1. orthorhombic Hf2PdN [Cmcm]: r2SCAN shear modulus μ 72.9 GPa, tensile modulus 195 GPa, Poisson coefficient 0.34, theoretical density 13.3 g/cm³, bulk modulus 199 GPa, A^U 0.40
2. Magnéli phase V5O9: r2SCAN+U shear modulus μ 92 GPa
3. trigonal Sr3Ir2H12 [P-3m1]: r2SCAN shear modulus μ 18.9 GPa, tensile modulus 49.5 GPa, Poisson coefficient 0.31, theoretical density 5.52 g/cm³, bulk modulus 43.8 GPa, A^U 1.5
4. tetragonal CrIr4 [I4/m]: r2SCAN shear modulus μ 206 GPa, tensile modulus 508 GPa, Poisson coefficient 0.23, theoretical density 19.6 g/cm³, bulk modulus 314 GPa, A^U 0.26
5. tetragonal BiNiTaO6 [P42nm]: r2SCAN+U shear modulus μ 79.5 GPa, tensile modulus 207 GPa, Poisson coefficient 0.30, theoretical density 8.39 g/cm³, bulk modulus 173 GPa, A^U 1.5
6. orthorhombic Sc2MgIn [Cmcm]: r2SCAN shear modulus μ 34.5 GPa, tensile modulus 87.7 GPa, Poisson coefficient 0.27, theoretical density 4.24 g/cm³, bulk modulus 63.4 GPa, A^U 2.5
7. orthorhombic Pd3AuO6 [Cmmm]: r2SCAN shear modulus μ 51.9 GPa, tensile modulus 142 GPa, Poisson coefficient 0.37, theoretical density 8.72 g/cm³, bulk modulus 181 GPa, A^U 0.86
8. cubic digold sulfide [Pn-3m]: r2SCAN shear modulus μ 4.7 GPa, tensile modulus 13.9 GPa, Poisson coefficient 0.47, theoretical density 9.62 g/cm³, bulk modulus 78.1 GPa, A^U 0.37; vs measured: density 11 g/cm³ (cubic, 298 K), bulk modulus 16.4 GPa (cubic cuprite-type, powder, 300 K, diamond-anvil cell synchrotron XRD)
9. monoclinic AgPdF4 [C2/m]: r2SCAN shear modulus μ 12 GPa, tensile modulus 33 GPa
10. hexagonal TiTaAl [P63/mmc]: r2SCAN shear modulus μ 94.3 GPa, tensile modulus 236 GPa, Poisson coefficient 0.25, theoretical density 8.56 g/cm³, bulk modulus 156 GPa, A^U 0.18
11. monoclinic CaZnP [C2/m]: r2SCAN shear modulus μ 33.6 GPa, tensile modulus 85.5 GPa, Poisson coefficient 0.27, theoretical density 3.58 g/cm³, bulk modulus 61.9 GPa, A^U 0.96
12. orthorhombic Y4ZnGe3 [Pmm2]: r2SCAN shear modulus μ 53.8 GPa, tensile modulus 132 GPa, Poisson coefficient 0.22, theoretical density 5.75 g/cm³, bulk modulus 79.5 GPa, A^U 0.47
13. monoclinic Fe3Sb(PO4)4 [Pm]: r2SCAN+U shear modulus μ 39.7 GPa, tensile modulus 92.6 GPa, Poisson coefficient 0.17, theoretical density 3.84 g/cm³, bulk modulus 46.1 GPa, A^U 0.21
14. monoclinic K3TlCl6 [P21/c]: r2SCAN+rVV10 shear modulus μ 6.5 GPa, tensile modulus 17.6 GPa, Poisson coefficient 0.34, theoretical density 3.01 g/cm³, bulk modulus 18.0 GPa, A^U 2.4
15. orthorhombic ScVRh2Sb2 [Pmn21]: r2SCAN shear modulus μ 57.6 GPa, tensile modulus 152 GPa, Poisson coefficient 0.32, theoretical density 7.82 g/cm³, bulk modulus 141 GPa, A^U 0.04
16. cubic TiNiZn3 [Pm-3m]: r2SCAN shear modulus μ 68.3 GPa, tensile modulus 175 GPa, Poisson coefficient 0.28, theoretical density 7.36 g/cm³, bulk modulus 135 GPa, A^U 1.9
17. orthorhombic Sr3MgGe2 [Ibam]: r2SCAN shear modulus μ 18.3 GPa, tensile modulus 45.8 GPa, Poisson coefficient 0.25, theoretical density 3.81 g/cm³, bulk modulus 29.5 GPa, A^U 1.4
18. cubic VFeBi [F-43m]: r2SCAN shear modulus μ 23 GPa, tensile modulus 61 GPa
19. orthorhombic V4SiTe4 [Pbam]: r2SCAN+rVV10 shear modulus μ 18.8 GPa, tensile modulus 45.9 GPa, Poisson coefficient 0.22, theoretical density 5.91 g/cm³, bulk modulus 22.1 GPa, A^U 3.1
20. tetragonal Cs2SiH5F [I4mm]: r2SCAN shear modulus μ 8.1 GPa, tensile modulus 21.0 GPa, Poisson coefficient 0.30, theoretical density 3.30 g/cm³, bulk modulus 17.4 GPa, A^U 0.10
21. orthorhombic Ca2InGaO5 [Cmc21]: r2SCAN shear modulus μ 63.5 GPa, tensile modulus 163 GPa, Poisson coefficient 0.28, theoretical density 4.94 g/cm³, bulk modulus 123 GPa, A^U 0.36
22. hexagonal Hf2TiN3 [P63/mmc]: r2SCAN shear modulus μ 151.2 GPa, tensile modulus 382 GPa
23. tetragonal Rh2PtIn [P4/mmm]: r2SCAN shear modulus μ 80.4 GPa, tensile modulus 215 GPa, Poisson coefficient 0.33, theoretical density 13.9 g/cm³, bulk modulus 216 GPa, A^U 1.0
24. orthorhombic Nb2Ru3Pd3 [Pmmm]: r2SCAN shear modulus μ 129 GPa, tensile modulus 331 GPa, Poisson coefficient 0.28, theoretical density 11.3 g/cm³, bulk modulus 253 GPa, A^U 0.55